Al2MoSc (space group Immm, orthorhombic); r2SCAN; Drude plasma frequency 3.75 eV; Fermi velocity v_F (rms) 5.63 ×10⁵ m/s; ρλ 20.8 ×10⁻¹⁶ Ω m²; minimum plasma frequency 3.56 eV; largest principal plasma frequency 3.93 eV; ρ × λ (best axis) 18.9 ×10⁻¹⁶ Ω m²
Y12Co6Bi (space group Im-3); r2SCAN; Drude plasma frequency 1.10 eV; Fermi velocity v_F (rms) 1.54 ×10⁵ m/s; ρλ 70.3 ×10⁻¹⁶ Ω m²; spin polarization of the current 90 %
Hf3Pd4Zn4 (space group Immm); r2SCAN; Drude plasma frequency 4.16 eV; Fermi velocity v_F (rms) 4.18 ×10⁵ m/s; ρλ 13.5 ×10⁻¹⁶ Ω m²; minimum plasma frequency 2.50 eV; largest principal plasma frequency 4.80 eV; ρ × λ (best axis) 10.2 ×10⁻¹⁶ Ω m²
LaNi2Si (space group Cmcm, orthorhombic); r2SCAN; Drude plasma frequency 3.89 eV; Fermi velocity v_F (rms) 3.84 ×10⁵ m/s; ρλ 13.4 ×10⁻¹⁶ Ω m²; minimum plasma frequency 3.11 eV; largest principal plasma frequency 4.46 eV; ρ × λ (best axis) 10.4 ×10⁻¹⁶ Ω m²
SrMg2InSn (space group I4mm); r2SCAN; Drude plasma frequency 4.05 eV; Fermi velocity v_F (rms) 8.66 ×10⁵ m/s; ρλ 26.6 ×10⁻¹⁶ Ω m²; minimum plasma frequency 2.70 eV; largest principal plasma frequency 4.58 eV; ρ × λ (best axis) 21.1 ×10⁻¹⁶ Ω m²
CaIr4Mg8 (space group I4/mmm, tetragonal); r2SCAN; Drude plasma frequency 3.62 eV; Fermi velocity v_F (rms) 4.66 ×10⁵ m/s; ρλ 19.6 ×10⁻¹⁶ Ω m²; minimum plasma frequency 3.21 eV; largest principal plasma frequency 3.80 eV; ρ × λ (best axis) 18.3 ×10⁻¹⁶ Ω m²
Mo3NbTa2 (space group P4/mmm, tetragonal); r2SCAN; Drude plasma frequency 7.58 eV; Fermi velocity v_F (rms) 8.26 ×10⁵ m/s; ρλ 7.48 ×10⁻¹⁶ Ω m²; minimum plasma frequency 6.79 eV; largest principal plasma frequency 7.95 eV; ρ × λ (best axis) 6.84 ×10⁻¹⁶ Ω m²
V5W4Ru (space group P4/mmm); r2SCAN; Drude plasma frequency 5.81 eV; Fermi velocity v_F (rms) 6.10 ×10⁵ m/s; ρλ 9.74 ×10⁻¹⁶ Ω m²; minimum plasma frequency 5.00 eV; largest principal plasma frequency 6.18 eV; ρ × λ (best axis) 8.69 ×10⁻¹⁶ Ω m²
Sc6As2Te3Se (space group C2/m); r2SCAN; Drude plasma frequency 2.97 eV; Fermi velocity v_F (rms) 4.03 ×10⁵ m/s; ρλ 23.8 ×10⁻¹⁶ Ω m²; minimum plasma frequency 2.13 eV; largest principal plasma frequency 3.45 eV; ρ × λ (best axis) 18.2 ×10⁻¹⁶ Ω m²
Ag4TiZn5 (space group P4/mmm, tetragonal); r2SCAN; Drude plasma frequency 6.28 eV; Fermi velocity v_F (rms) 8.77 ×10⁵ m/s; ρλ 11.6 ×10⁻¹⁶ Ω m²; minimum plasma frequency 5.80 eV; largest principal plasma frequency 6.51 eV; ρ × λ (best axis) 10.8 ×10⁻¹⁶ Ω m²
AuLaZn (space group P63/mmc, hexagonal); r2SCAN; Drude plasma frequency 4.25 eV; Fermi velocity v_F (rms) 5.20 ×10⁵ m/s; ρλ 15.7 ×10⁻¹⁶ Ω m²; minimum plasma frequency 4.18 eV; largest principal plasma frequency 4.29 eV; ρ × λ (best axis) 15.5 ×10⁻¹⁶ Ω m²
Y5Zn2Te2 (space group Cmce); r²SCAN+rVV10; Drude plasma frequency 1.37 eV; Fermi velocity v_F (rms) 1.76 ×10⁵ m/s; ρλ 51.2 ×10⁻¹⁶ Ω m²; minimum plasma frequency 1.32 eV; largest principal plasma frequency 1.43 eV; ρ × λ (best axis) 48.1 ×10⁻¹⁶ Ω m²
V3C (space group Cmcm); r2SCAN; Drude plasma frequency 3.96 eV; Fermi velocity v_F (rms) 3.80 ×10⁵ m/s; ρλ 12.3 ×10⁻¹⁶ Ω m²; minimum plasma frequency 3.84 eV; largest principal plasma frequency 4.12 eV; ρ × λ (best axis) 10.8 ×10⁻¹⁶ Ω m²
AsGaLaRh2 (space group P4/nmm, tetragonal); r2SCAN; Drude plasma frequency 3.89 eV; Fermi velocity v_F (rms) 3.72 ×10⁵ m/s; ρλ 13.3 ×10⁻¹⁶ Ω m²; minimum plasma frequency 3.51 eV; largest principal plasma frequency 4.06 eV; ρ × λ (best axis) 12.0 ×10⁻¹⁶ Ω m²
Ge2LaMg (space group I41/amd, tetragonal); r2SCAN; Drude plasma frequency 3.03 eV; Fermi velocity v_F (rms) 5.91 ×10⁵ m/s; ρλ 33.6 ×10⁻¹⁶ Ω m²; minimum plasma frequency 2.06 eV; largest principal plasma frequency 3.41 eV; ρ × λ (best axis) 27.5 ×10⁻¹⁶ Ω m²
Sb2ScV2Zr (space group I4mm, tetragonal); r2SCAN; Drude plasma frequency 2.57 eV; Fermi velocity v_F (rms) 3.48 ×10⁵ m/s; ρλ 27.1 ×10⁻¹⁶ Ω m²; minimum plasma frequency 1.58 eV; largest principal plasma frequency 2.95 eV; ρ × λ (best axis) 21.5 ×10⁻¹⁶ Ω m²
Ir (space group P42/mnm); r2SCAN; Drude plasma frequency 6.42 eV; Fermi velocity v_F (rms) 4.24 ×10⁵ m/s; ρλ 5.97 ×10⁻¹⁶ Ω m²; minimum plasma frequency 5.92 eV; largest principal plasma frequency 7.33 eV; ρ × λ (best axis) 4.77 ×10⁻¹⁶ Ω m²; vs observed: Ir (Fm-3m): product of resistivity and mean free path 3.8 10⁻¹⁶ Ω m² (film, 295 K, by Fuchs' model, Fuchs-Sondheimer fit of resistivity against thickness)